Calculated properties

crystal; space group; system; expt.; theory; remark; result
Sr6YRh(BO3)6; R-3; -; -; DFT-r2SCAN; without LO-TO splitting; top zone-centre optical mode 1317 cm^-1
GaVO3; R-3; -; -; CHGNet 0.3.0 (machine-learned potential); without LO-TO splitting; top zone-centre optical mode 571 cm^-1
Zn3Pt2Y; Immm; -; -; DFT-r2SCAN; -; "density of states at the Fermi level with spin-orbit coupling 0.35 per eV per atom; cohesive energy with SOC 3.81 eV atom⁻¹"
YGd2Te4; P2/m; -; -; r2SCAN+rVV10; -; magnitude of the Gd spin magnetic moment with spin-orbit coupling 7.06 μB
Cd2KCsAs2; P4mm; -; -; WC; doubtful: the gap is so narrow that the bands may be inverted; harmonic average of the effective mass of holes over crystal directions 0.390 m0
Mn2GeSe4; Pnma; -; volume 23.35 Å³/atom (diffraction); r2SCAN+rVV10; -; atomic volume 23.0 A^3/atom
MoRe3Se2Te6; P3m1; -; -; SCAN; doubtful: it includes the strain energy of another functional's geometry; E_f 0.04 eV atom⁻¹
IrAgS2; P2_1/m; -; -; r2SCAN + spin-orbit coupling; -; "valence-band spin splitting 0.00 meV; valence-band spin-splitting coefficient α 0.00 eV Å; spin-splitting energy ΔE (CB) 0.00 meV; spin-splitting coefficient αCB 0.00 eV Å"
BaAl4O7; Pnma; -; -; DFT-r2SCAN; -; highest infrared-active longitudinal optical mode frequency 985 cm^-1
film of YOF(0001) on PtF4(110); -; -; -; r2SCAN+rVV10; -; "ideal work of separation 0.61 J/m^2; shortest distance across the interface 2.00 Å; dipole-induced potential shift at the interface -1.83 eV"
AuPd6W; P4/mmm; -; -; DFT-r2SCAN; -; "Pd–Pd nearest-neighbor distance 2.70 Å; shortest W–Pd bond length 2.70 Å; shortest Pd–Au bond length 2.78 Å"
AuPd2La; Pmma; -; -; DFT-r2SCAN; -; "imaginary dielectric function ε2 (interband only) at 0.5 eV 63; imaginary dielectric function ε2 (interband only) at 0.75 eV 43; imaginary dielectric function ε2 (interband only) at 1 eV 32; imaginary dielectric function ε2 (interband only) at 1.25 eV 27; imaginary dielectric function ε2 (interband only) at 1.5 eV 23; imaginary dielectric function ε2 (interband only) at 2 eV 18"
Au4Y; I4/m; -; -; DFT-r2SCAN; -; "mean Bader charge on yttrium atoms 1.84 e; mean Bader charge on gold atoms -0.46 e"
PbGe3Te4; R3m; under 2 GPa; -; DFT-PBEsol; -; atomic volume 27.4 A^3/atom
In3U; Pm-3m; -; a = 4.606 Å (AuCu3 type); DFT-PBEsol; not the ground state; "mass density 10.23 g/cm3; nearest-neighbor distance averaged over all atoms 3.221 Å; lattice parameter a 4.555 Å; average In-site bond length (12 nearest neighbors) 3.221 Å"
Cmcm NiB(111) on I41/a SrAu2O4(100); -; -; -; r2SCAN+rVV10; -; "shortest distance across the interface 1.29 Å; dipole-induced potential shift at the interface -0.45 eV"
Pd12TaLa3; P4/mmm; -; -; DFT-r2SCAN; -; density of electronic states at εF 0.15 per eV per atom
ScPd2Zn2; C2/m; (110) surface, ending in Zn over Pd and, on the other side, ending in Sc over Zn; -; DFT-r2SCAN; -; "avg. surface energy γs 1.47 J/m^2; half the trace of the mean surface stress tensor (tensile positive) 1.2 N/m"
AgY4; I4/mmm; -; -; DFT-r2SCAN; -; E_f -0.09 eV atom⁻¹
Tl4NaBr3I2; C2/m; -; -; rev-vdW-DF2; -; E_f -1.10 eV atom⁻¹
InVO3; Pcca; -; -; r2SCAN+U; -; "mass density 6.04 g/cm3; ΔE vs. competing phases 37 meV atom⁻¹"
Ta4V3Rh; P4/mmm; Mo substituting for V (site 3 of 3), 1 in 12; -; DFT-PBEsol; -; DOS near EF (about ±0.4 eV) 1.028 states/eV per atom
AuLuSi; P6_3/mmc; lattice fixed to that of LaAuSi; -; HSE12; -; calculated band-gap energy 0.00 eV
BiPSe4; C2/c; -; -; r2SCAN+rVV10; -; "mean atoms-in-molecules (AIM) basin volume for Bi 27.0 Å^3; mean atoms-in-molecules (AIM) basin volume for P 15.2 Å^3; mean atoms-in-molecules (AIM) basin volume for Se 35.1 Å^3"
Ga2SSeTe; Cm; -; -; SevenNet-l3i5 (machine-learned potential); -; atomic volume 27.9 A^3/atom
NbZrFeCaO7; C2/c; -; -; r2SCAN+U; -; "ΔE_hull 12 meV atom⁻¹; mass density 4.93 g/cm3"
GaZnEr; P6_3mc; -; -; DFT-r2SCAN; -; atomic volume 19.3 A^3/atom
43.4HfO2·16.4Al2O3·15.1La2O3·25TiO2 glass; -; -; -; r2SCAN+rVV10; a learned potential made the glass; ρ 6.26 g/cm3
KCdCo2Br8; P1; -; -; r2SCAN+U+rVV10; -; E_f -0.84 eV atom⁻¹
AlCu2BSe4; I-4; hole transport; -; r2SCAN + spin-orbit coupling; -; "highest power factor normalised by the relaxation time at 300 K 15 ×10¹⁰ W/(m K² s); highest power factor normalised by the relaxation time at 600 K 39 ×10¹⁰ W/(m K² s); highest power factor normalised by the relaxation time at 900 K 54 ×10¹⁰ W/(m K² s)"
CH3NH3C4H5O6; P1; -; -; r2SCAN+rVV10; -; "shortest H–O bond length 0.98 Å; shortest H–N bond length 1.02 Å; shortest C–H bond length 1.09 Å; shortest C–O bond length 1.23 Å"
Ca2ScSbO6; P21/c; Sb vacancy; -; DFT-HSE06; further charges may be stable; "E(3+/−) - E_VBM 1.99 eV; E_CBM - E(3+/−) 3.79 eV; E(−/5−) - E_VBM 2.58 eV; E_CBM - E(−/5−) 3.21 eV"